First-principles data

Within r2SCAN meta-GGA, a (1 0 3)-oriented surface of Bi₂O₂Te (bismuth oxytelluride) (space group I4/mmm) (top layer O, then Bi, from the bulk band edges) is found to have a surface ionization energy of 4.34 eV.

Within HSE06 hybrid DFT, CaCu3CoGe2TaO12 (space group P-1) is found to have a volume per atom of 9.7 Å^3/atom.

A substitutional La impurity at the Sr site (La_Sr) in Sr₂CaWO₆ (space group P2₁/c) was studied in r²SCAN with HSE06 band edges (remark: further charges may be stable), where its luminescence band width at 300 K for capture of a hole by the defect with charge 0 equals 0.66 eV.

Within r²SCAN+rVV10, K₂CeUTe₄ (space group P2/m) is found to have an average atomic basin volume of potassium from Bader analysis of 22.5 Å3, an average atomic basin volume of cerium from Bader analysis of 23.0 Å3, an average atomic basin volume of uranium from Bader analysis of 24.8 Å3 and an average atomic basin volume of tellurium from Bader analysis of 51.6 Å3.

Within r²SCAN+rVV10 with HSE06 band edges, Ir(001) on TiO2(101) (anatase structure) is found to have an n-type barrier height of 0.44 eV.

C2/m AlNbO4(001) on Fm-3m ZrO2(111) was studied in r²SCAN+rVV10, where its ideal work of separation (W_sep) equals 1.54 J/m^2, its shortest distance across the interface equals 2.02 angstrom and its potential step due to the interface dipole equals 0.23 eV.

Within DFT (PBEsol), alpha-tellurium(IV) oxide (space group P4₁2₁2) (+1.2% strain applied along the [100] axis) is found to have a lowest optical phonon frequency at Γ (imaginary shown as negative) of 63.07 cm-1, an average high-frequency dielectric constant of 6.014 and an isotropically averaged refractive index n(λ → ∞) of 2.452. In the lab, unstrained TeO2 (P41212) shows a refractive index of 2.35. In the lab, unstrained TeO2 (alpha, tetragonal paratellurite, P41212) shows an electronic permittivity of 5.38 (single crystal, along c, 300 K, FT-IR reflectance).

Within r²SCAN with HSE06 band edges, a largely disordered HfIr gate on amorphous HfSiO₄, with 7 O/nm² at the interface (remark: a learned potential made the glass; doubtful) is found to have a p-type barrier height of 4.653 eV.

YMgAl (space group P-62m) was studied in r2SCAN meta-GGA, where its EFG Vzz (Y) equals -6.25 ×10²¹ V/m², its Y-site field-gradient asymmetry parameter equals 0.84, its EFG Vzz (Mg) equals 0.25 ×10²¹ V/m², its Mg-site field-gradient asymmetry parameter equals 0.30, its Mg quadrupolar coupling magnitude equals 1.22 MHz and its max. NQR freq. (Mg) equals 0.361 MHz.

Within r2SCAN meta-GGA, Cu₇Ag (space group P4/mmm) is found to have a plasma frequency of 8.56 eV, a Fermi-surface rms average of vF of 11.0 ×10⁵ m/s, a λ × ρ0 of 7.56 ×10⁻¹⁶ Ω m², a lowest plasma frequency ωp of 8.37 eV, a maximum plasma energy ħω_p of 8.66 eV and a best-axis ρλ of 7.41 ×10⁻¹⁶ Ω m².

Within r2SCAN meta-GGA, W₅Ag (space group Cmmm) is found to have a cell length a of 4.553 angstrom, a b of 9.329 angstrom, a c of 4.571 angstrom, a D_calc of 17.57 g/cm³, a mean nearest-neighbor separation of 2.721 angstrom and a shortest W–neighbor distance in the first coordination shell of 2.677 angstrom.

Mn3Ni2 (space group P4/mmm) was studied in r2SCAN meta-GGA, where its incompressibility equals 127 GPa.